Computed values

Formula  Space group  Case  expt.  Functional  Remark  Result
half-Heusler ScNiSb  -  -  -  strained cells' stresses (r2SCAN)  -  longitudinal elastic constant cl (input to AMSET) 213 GPa
LaAuBi2  I4/mmm, no. 139  -  -  r2SCAN+rVV10  metallic, and in good metals electrons carry most of the heat  bulk-to-shear modulus ratio 2.93; longitudinal sound velocity 2.93 km/s; shear sound velocity 1.42 km/s; Debye sound velocity vD 1.59 km/s; Debye temperature θD 157 K; glass limit of κ_lat 0.35 W/(m·K)
A15 Nb3Ga  -  -  bulk modulus = 198 GPa (powder)  r2SCAN meta-GGA  -  K0 171 GPa
GeSi2As3  C2/m  -  -  r2SCAN with spin–orbit coupling  The undoped crystal's own electrons and holes change the coefficient by 10 μV/K or more up to 10¹⁸ per cm³ at 900 K, and the second set's often at heavier doping and lower temperature too. Those values hang on the gap, and on giving electrons and holes the same relaxation time. r2SCAN usually makes a gap too narrow. HSE06 gives these bands a gap of 1.24 eV  ni(600 K) 1.2e+16 cm^-3; ni(900 K) 4.3e+17 cm^-3
Ga2GePo  I-42d  -  -  r2SCAN+rVV10  -  DOS(EF) (with SOC) 0.00 per eV per atom
Li2MgHfSe4  P2/m, no. 10  -  -  r2SCAN meta-GGA  -  ρ 5.393 g/cm3; nearest-neighbor distance averaged over all atoms 2.696 angstrom; a 6.669 angstrom; cell parameter along the b axis 3.848 angstrom; lattice constant c 6.751 angstrom; β angle of the conventional unit cell 108.8 °
Ta3V3Pt2  R32, no. 155  -  -  r2SCAN meta-GGA  -  K0 224 GPa
FeRh4Zn2Sn  P4/mmm, no. 123  -  -  r2SCAN meta-GGA  metallic, and in good metals electrons carry most of the heat  bulk-to-shear modulus ratio 2.18; longitudinal sound velocity 5.54 km/s; shear sound velocity 2.95 km/s; Debye sound velocity vD 3.30 km/s; Debye temperature θD 407 K; glass limit of κ_lat 1.1 W/(m·K)
Y7Pt2S2  Imm2, no. 44  -  -  r2SCAN meta-GGA  -  number of interstitial electrons per formula unit 0.31
Zr5Si3–CdTe (001) interface  -  -  -  r2SCAN with HSE06 band edges  this method failed a lab check: a barrier's change between two contacts on one III–V crystal; this method failed a lab check: a barrier's change between two nitrides or other such compounds on Si or Ge  electron Schottky barrier 0.35 eV; hole Schottky barrier 0.89 eV
Sn7Cl2F12  P-6, no. 174  -  -  r2SCAN meta-GGA  -  cell volume per atom 18 Å3/atom
MnGa4  Pnnm, no. 58  (100) surface  -  r2SCAN meta-GGA  -  work function Φ 4.4 eV
Li3Nb4VO12  P1, no. 1  -  -  r2SCAN+U  -  plasma frequency 1.42 eV; √⟨v_F²⟩ 2.00 ×10⁵ m/s; interconnect figure of merit ρλ 51.5 ×10⁻¹⁶ Ω m²; minimum plasma frequency 1.13 eV; maximum plasma energy ħω_p 1.66 eV; product of bulk resistivity and mean free path (ρ0λ) along the optimal axis 37.8 ×10⁻¹⁶ Ω m²
AgGeBO4  I-4, no. 82  -  -  r2SCAN meta-GGA  -  heat of formation -1.7 eV atom⁻¹
FeV2O6  C2/m, no. 12  -  -  r2SCAN+U  -  average phonon frequency of the Fe atoms 180 1/cm; average phonon frequency of the V atoms 379 1/cm; average phonon frequency of the O atoms 441 1/cm
YBCO6.5 (Ba4Y2Cu6O13)  Fmmm, no. 69  -  -  HSE06 hybrid DFT  -  computed E_gap 2.3 eV
Ir7Zn  Fm-3m, no. 225  -  -  r2SCAN meta-GGA  doubtful  electronic density of states near the Fermi level (within about 0.4 eV) 0.748 states/eV per atom
tricalcium silicate (Ca3SiO5)  P63mc, no. 186  neutral silicon vacancy (V_{Si}), silicon chemical potential at its upper limit  -  r2SCAN meta-GGA  -  defect formation energy 13.9 eV
ZnV2O4  P1  -  ZnV2O4 (Fd-3m): density = 5100 kg/m³  r2SCAN+U  -  energy above the convex hull 102 meV/atom; ρ 5.11 g/cm3
Ti3Mo2  R-3m, no. 166  (0001) biaxial strain, ε = +1%  -  r2SCAN meta-GGA  -  cell volume per atom 16 Å3/atom
CaLa2Rh4Sb3  P-4m2, no. 115  -  -  r2SCAN meta-GGA  -  La 5d electron count per atom (filled states) 2.1; centre of gravity of the occupied La 5d states with respect to the Fermi energy -2.43 eV; La 4f electron count per atom (filled states) 0.2; centre of gravity of the occupied La 4f states with respect to the Fermi energy -1.75 eV; Rh 4d electron count per atom (filled states) 8.6; centre of gravity of the occupied Rh 4d states with respect to the Fermi energy -2.45 eV
Sc2PdSn2  C2/m  -  -  r2SCAN meta-GGA  -  K0 89 GPa
Ba2MgCdPt4In2  C222, no. 21  -  -  SevenNet-0 (machine-learned potential)  -  Voigt–Reuss–Hill shear modulus 15.38 GPa; isotropic Young's modulus in the Voigt–Reuss–Hill (VRH) scheme 42.77 GPa; highest Γ-point phonon frequency of the simulation cell 216.2 1/cm; ΔH_mix relative to BaMgPt2In (I-4m2) and BaCdPt2In (I-4m2) -0.917 meV/atom; isotropic Poisson ratio (VRH) 0.391; longitudinal sound speed in the polycrystalline material 2.970 km/s
SnTe3O8  Ia-3  Sb on Sn's site  -  r2SCAN with HSE06 band edges  -  spectral width of the emission at room temperature (h⁺ capture, initial q = -1) 0.68 eV
Mg6In5Bi  Cmmm, no. 65  -  -  r2SCAN meta-GGA  -  hyperbolic spectral bandwidth Δ(ħω) 0.00 eV; average interband ε₂ between 800 and 2500 nm 42
PbGe2Si2  R3m  -  -  PET-OMAD-S (machine-learned potential)  -  cell volume per atom 25 Å3/atom
C12H10Br2CdN4S2  C2/c, no. 15  -  -  r2SCAN with spin–orbit coupling  -  spin splitting ΔEVB 0.00 meV; valence-band linear Rashba/Dresselhaus spin-splitting coefficient 0.00 eV Å; CB spin splitting 0.00 meV; spin-splitting coefficient α for conduction electrons 0.00 eV Å
GaAl4AsSb4  R3m, no. 160  (0001) biaxial strain, ε = +3%  -  GGA-PBEsol  -  lowest Γ-point phonon frequency excluding acoustic modes (imaginary reported as negative) 36.69 1/cm
Ru2InSi  P4/mmm, no. 123  -  -  r2SCAN meta-GGA  -  rigidity modulus 90.7 GPa; modulus of elasticity in tension 238 GPa; Poisson's ratio σ 0.31; ρ 9.97 g/cm3; B 212 GPa; universal anisotropy index A^U 0.34
Ti2Co2Ag  P4/mbm  -  -  r2SCAN with spin–orbit coupling  -  magneto-crystalline anisotropy energy density K_MCA 0.21 MJ/m³; anisotropy energy E_ani 0.046 meV per magnetic atom
Na2SnCd2Te4  C2/m  -  -  DFT-LDA  -  cell volume per atom 30 Å3/atom
Hf2CrMn3  R-3m, no. 166  (10-10) biaxial strain, ε = +1.2%  -  PBEsol+DMFT  -  largest lasting magnetic moment of any d shell in the paramagnetic regime 0.749 μ_B; largest equal-time local magnetic moment of any d shell 2.170 μ_B; quasiparticle mass enhancement factor m*/mb 1.685